Within rev-vdW-DF2, Hf3Te2 (I4/mmm) is found to have a calculated electronic band gap of 0.0 eV.
Ga5CoCe (P4/mmm) was studied in DFT (r2SCAN), where its calculated electronic band gap equals 0.0 eV.
Within hybrid DFT (HSE06), Al4Y2Ba6O15 (P2/c) is found to have a calculated electronic band gap of 5.5 eV.
ordered Be2PdSe2.5S0.5 (P-4m2) (start: HSE06) was studied in GW (G0W0@HSE06), where its calculated electronic band gap equals 2.0 eV.
Within hybrid DFT (HSE06), ordered BeSiP1.5As0.5 (C2) is found to have a calculated electronic band gap of 1.7 eV.
Within hybrid DFT (HSE06), AgMgF4 (P21/c) is found to have a calculated electronic band gap of 2.8 eV.
VNa6Br8 (Fm-3m) was studied in hybrid DFT (HSE06), where its calculated electronic band gap equals 4.1 eV.
LiNbO3 (Pbcm) was studied in hybrid DFT (HSE06), where its calculated electronic band gap equals 4.3 eV. When LiNbO3 (trigonal, R3c) is measured, the band gap is 4.0 eV.
Sn2AuCo (P-3m1) was studied in HSE12, where its calculated electronic band gap equals 0.0 eV.
Within hybrid DFT (HSE06), KAuAsS3 (C2/m) is found to have a calculated electronic band gap of 1.8 eV.
Ru5NbGe4 (P4/mmm) (in the unit cell of NbRu5Si4) was studied in hybrid DFT (HSE06), where its calculated electronic band gap equals 0.0 eV.
Within r2SCAN0, half-Heusler NiDySb (at the r²SCAN equilibrium geometry) (remark: 4f levels left out) is found to have a calculated electronic band gap of 1.1 eV. In experiments on it, the band gap is 0.13 eV (quoted experiment).